Simulation summary

With r2SCAN+U, we obtain for BaMnIrO6 in P312 an electron density-of-states effective mass of 5.2 m_e, an effective conduction band density of states (300 K) of 3e+20 cm^-3, a CB1–CB2 separation within the CBM spin channel of 0.46 eV, a hole effective mass of 3.0 m_e, a hole density-of-states effective mass of 4.7 m_e and a VB effective density of states at room temperature of 2.6e+20 cm^-3.
Calculations on Sr2Nb2O7 in Cmc21 with r2SCAN+rVV10 yield a theoretical band gap of 3.21 eV. Experimentally, it has a band gap of 3.87 eV (layered perovskite, powder, UV-vis diffuse reflectance spectroscopy).